First-principles data

r2SCAN with the coupling to phonons predicts that calcium (Im-3m, no. 229) has a Sommerfeld constant from r2SCAN with any spin-orbit coupling correction included of 4.39 mJ/(mol K²). As measured, Ca (Fm-3m) has a Sommerfeld coefficient of 2.72 mJ/(mol K²) (rough value, low-temperature heat capacity).
r2SCAN with the coupling to phonons gives C40 titanium disilicide a Sommerfeld constant from r2SCAN with any spin-orbit coupling correction included of 3.73 mJ/(mol K²). Experimentally, TiSi2 (face-centred orthorhombic, Fddd) has a Sommerfeld coefficient of 3.36 mJ/(mol K²) (single crystal, low-temperature heat capacity).
Eliashberg theory (on r2SCAN's linear response, with PBEsol's spin-orbit correction) predicts that hexagonal tantalum disilicide has a Sommerfeld constant from r2SCAN with any spin-orbit coupling correction included of 3.15 mJ/(mol K²), a superconducting transition temperature from anisotropic Eliashberg theory in r2SCAN, including any correction for spin-orbit coupling of 0.5 K, an electron-phonon coupling constant of 0.40, a Tc from the isotropic Eliashberg equations using r2SCAN with any SOC correction applied of 0.4 K, a clean-limit λL (r2SCAN, SOC-corrected where applicable) of 64 nm and an intrinsic coherence length ξ0 (r²SCAN, SOC-corrected where applicable) of 1079 nm. Measurements on it find a Sommerfeld coefficient of 3.21 mJ/(mol K²) (low-temperature specific heat).
r2SCAN with the coupling to phonons predicts that copper (Fm-3m, no. 225) has a Sommerfeld constant from r2SCAN with any spin-orbit coupling correction included of 0.76 mJ/(mol K²). Experiment gives it a Sommerfeld coefficient of 0.7 mJ/(mol K²) (low temperature).
r2SCAN with the coupling to phonons gives scandium monosulfide (P63/mmc, no. 194) a Sommerfeld constant from r2SCAN with any spin-orbit coupling correction included of 2.40 mJ/(mol K²). When ScS (Fm-3m) is measured, the Sommerfeld coefficient is 5.16 mJ/(mol K²) (below 9 K, from the specific heat, on a polycrystal).
Eliashberg theory (on r2SCAN's linear response, with PBEsol's spin-orbit correction) gives 1T-palladium ditelluride a Sommerfeld constant from r2SCAN with any spin-orbit coupling correction included of 5.42 mJ/(mol K²), a superconducting transition temperature from anisotropic Eliashberg theory in r2SCAN, including any correction for spin-orbit coupling of 1.4 K, an electron-phonon coupling constant of 0.55, a Tc from the isotropic Eliashberg equations using r2SCAN with any SOC correction applied of 1.1 K, a superconducting gap variation across the Fermi surface (r2SCAN, SOC-corrected where applicable) of 65 % and a clean-limit λL (r2SCAN, SOC-corrected where applicable) of 50 nm. In experiments on it, the Sommerfeld coefficient is 6 mJ/(mol K²) (from 0.4 to 3 K, from the normal state's heat capacity, on a single crystal) and the electron–phonon coupling constant is 0.59 (polycrystal, by McMillan's formula, McMillan formula with mu* = 0.13).